The element iridium has a first ionisation energy of 8.97 eV. Tables give the first ionisation energy of gadolinium as 6.15 eV. The measured first ionisation energy of plutonium is 6.03 eV. For mercury, the first ionisation energy is 10.44 eV. Samarium's first ionisation energy is 5.64 eV. The first ionisation energy of sulfur is 10.36 eV. The first ionisation energy of zinc is 9.39 eV. What is the first ionisation energy of uranium? It is 6.19 eV. What is the first ionisation energy of vanadium? It is 6.75 eV. Rhodium has a first ionisation energy of 7.46 eV.